DFT results

Task: estimate the HSE06 fit to orders, Monte Carlo result for MnIrO$_4$ (No. 109) (transition: Néel).
Answer: T_N (HSE06, fit to magnetic configurations) 175 K

When LiMnAs (P4/nmm) is measured, the Néel temperature is 373.8 K (by neutron diffraction, on a powder).
Q: What does HSE06 fit to orders, Monte Carlo give for half-Heusler LiMnAs (remark: classical, and 169 K with the quantum factor)?
A: The T_N (HSE06, fit to magnetic configurations) is 120 K.